Reported measurements

C8H5BrO4 (P-1, Z = 2, 150 K, diffraction) by measurement -> conventional cell volume 401.3 Å³
RbNbGe3O9 (P-6c2, 28 atoms per cell, diffraction) by measurement -> conventional cell volume 434.6 Å³
La2O3 (hexagonal, P-3m1, Z = 1) by measurement -> conventional cell volume 82.41 Å³
GaAgS2 (I-42d, Z = 4, diffraction) by measurement -> conventional cell volume 340.9 Å³
Y(OH)3 (hexagonal, P63/m, 14 atoms per cell) by measurement -> conventional cell volume 120.9 Å³
BeO (hexagonal, P63mc, 4 atoms per cell) by measurement -> conventional cell volume 27.61 Å³
Cu3AsS4 (I-42m, 16 atoms per cell, X-ray powder photographs) by measurement -> conventional cell volume 292.9 Å³
YbNi5 (CaCu5 type, P6/mmm, Z = 1) by measurement -> conventional cell volume 80.47 Å³
CuNd3SnSe7 (hexagonal, P63, 24 atoms per cell) by measurement -> conventional cell volume 597 Å³
Hg2Mg (C11, CaC2 type, I4/mmm, 6 atoms per cell) by measurement -> conventional cell volume 128.8 Å³
Li2AuSb (fcc, 16 atoms per cell, F-43m, 16 atoms per cell, X-ray diffraction) by measurement -> conventional cell volume 267.3 Å³
DyPdTl (Fe2P type, P-62m, Z = 3) by measurement -> conventional cell volume 192.5 Å³
TiPo (P63/mmc, 4 atoms per cell) by measurement -> conventional cell volume 90.66 Å³
TmIr4B4 (CeCo4B4 type, P42/nmc, Z = 2) by measurement -> conventional cell volume 212.6 Å³
UPb3 (L12, Pm-3m, 4 atoms per cell, X-ray powder diffraction) by measurement -> conventional cell volume 110 Å³
Nd4Ni3O8 (I4/mmm, 30 atoms per cell, diffraction) by measurement -> conventional cell volume 387.6 Å³